First-principles data

Experimentally, Sb2Se3 (Pnma) has a volume of 26.92 Å³/atom (diffraction). We ran PET-MAD (a learned potential that was trained on r²SCAN), at its own relaxed structure and not DFT's on orthorhombic Sb2Se3 (space group Pnma) and found that its average volume per atom is 29.6 A^3/atom. We ran DFT (r2SCAN) on intermetallic V2WRe (space group Fm-3m, cubic) and found that its average volume per atom is 14.1 A^3/atom. When ScTiGe4 (scandium titanium germanide) (space group Amm2, orthorhombic) is calculated with DFT (r2SCAN), the average volume per atom is 17.2 A^3/atom. We ran PET-OMat-S (machine-learned potential) on intermetallic Ba2InBi5 (space group I4mm, tetragonal) and found that its average volume per atom is 34.9 A^3/atom. When Al3P2Sb (space group I-4m2) (-1% uniaxial strain along [001]) is calculated with DFT (PBEsol), the average volume per atom is 23.0 A^3/atom. Measurements on GeS2 (I-42d) find a volume of 22.88 Å³/atom (diffraction). We ran optB86b-vdW on GeS2 (space group C2/c, monoclinic) and found that its average volume per atom is 24.7 A^3/atom. We ran DFT (r2SCAN) on Pd9ZnSb2 (space group P4/mmm) and found that its average volume per atom is 15.7 A^3/atom. We ran DFT (r2SCAN) on Rh2GeAs (space group Pmn21, orthorhombic) and found that its average volume per atom is 15.3 A^3/atom. When CH6F6N3As (space group R-3m) is calculated with HSE06+D3(BJ), the average volume per atom is 9.9 A^3/atom. When MoReOs8 (space group Amm2) is calculated with DFT (r2SCAN), the average volume per atom is 14.2 A^3/atom. When intermetallic TaCu (space group Cmcm, orthorhombic) is calculated with DFT (LDA), the average volume per atom is 14.1 A^3/atom. Experimentally, ZrO2 (P21/c) has a volume of 11.88 Å³/atom (diffraction). When ZrO2 (zirconium oxide) (space group C2/m, monoclinic) is calculated with PET-OMat-S+D3(BJ) (machine-learned potential), the average volume per atom is 14.9 A^3/atom. When Be2GeCl6 (space group C2/c, monoclinic) is calculated with DFT (r2SCAN), the average volume per atom is 22.6 A^3/atom. In the lab, unstrained SiS2 (I-42d) shows a volume of 21.34 Å³/atom (diffraction). When HP1-SiS2 (space group P21/c, monoclinic) (+1.6% [010] uniaxial strain) is calculated with PET-OMat-S+D3(BJ) (machine-learned potential), the average volume per atom is 22.4 A^3/atom. When AuRb6I3Cl2 (space group C2/m, monoclinic) is calculated with r²SCAN+rVV10, the average volume per atom is 42.3 A^3/atom. When intermetallic Zr3Ni4Bi4 (space group I-42m, tetragonal) is calculated with DFT (r2SCAN), the average volume per atom is 21.4 A^3/atom. We ran DFT (LDA) on intermetallic BaZn3In (space group I4mm, tetragonal) and found that its average volume per atom is 21.7 A^3/atom. As measured, KFeO2 (Pbca) has a volume of 15.55 Å³/atom (diffraction). We ran r²SCAN+U on KFeO2 (potassium iron oxide) (space group Pbca, orthorhombic) and found that its average volume per atom is 15.6 A^3/atom. When Au5Ag4Sb (gold silver antimonide) (space group P3m1, trigonal) (under 16 GPa pressure) is calculated with PET-OMat-S (machine-learned potential), the average volume per atom is 18.5 A^3/atom. When In3GaTe4 (indium gallium telluride) (space group Cmcm, orthorhombic) is calculated with DFT (LDA), the average volume per atom is 29.3 A^3/atom. When intermetallic Sc3CoPt2 (space group P4/mmm, tetragonal) is calculated with DFT (PBEsol), the average volume per atom is 16.4 A^3/atom. We ran MS-B86bl on YScSe2 (yttrium scandium selenide) (space group R-3m, rhombohedral) and found that its average volume per atom is 22.3 A^3/atom. We ran DFT (PBEsol) on intermetallic V10CuAg (space group C2/m, monoclinic) and found that its average volume per atom is 13.1 A^3/atom. We ran SevenNet-0 (machine-learned potential) on RuPdP (ruthenium palladium phosphide) (space group F-43m, cubic) and found that its average volume per atom is 14.8 A^3/atom. When Rh2Eu3B2N3 (space group I4/mmm, tetragonal) is calculated with DFT (r2SCAN), the average volume per atom is 14.1 A^3/atom. When intermetallic PuAl3 (space group R-3m, rhombohedral) is calculated with MACE-MPA-0 (machine-learned potential) (remark: not the ground state), the average volume per atom is 19.4 A^3/atom. We ran DFT (r2SCAN) on intermetallic Nb2CoIr5 (space group Amm2, orthorhombic) and found that its average volume per atom is 14.5 A^3/atom. We ran DFT (r2SCAN) on Na2LaReN4 (sodium lanthanum rhenium nitride) (space group Pmn21, orthorhombic) and found that its average volume per atom is 16.9 A^3/atom. We ran DFT (r2SCAN) on Ac2NOBr (space group P3m1, trigonal) and found that its average volume per atom is 24.7 A^3/atom. We ran DFT (LDA) on HfZrO4 (hafnium zirconium oxide) (space group Cmmm, orthorhombic) and found that its average volume per atom is 12.3 A^3/atom. We ran DFT (r2SCAN) on BeV2O6 (beryllium vanadium oxide) (space group C2/c, monoclinic) and found that its average volume per atom is 15.0 A^3/atom. When CoVO4 (cobalt vanadium oxide) (space group Cmcm, orthorhombic) is calculated with r²SCAN+rVV10, the average volume per atom is 10.4 A^3/atom.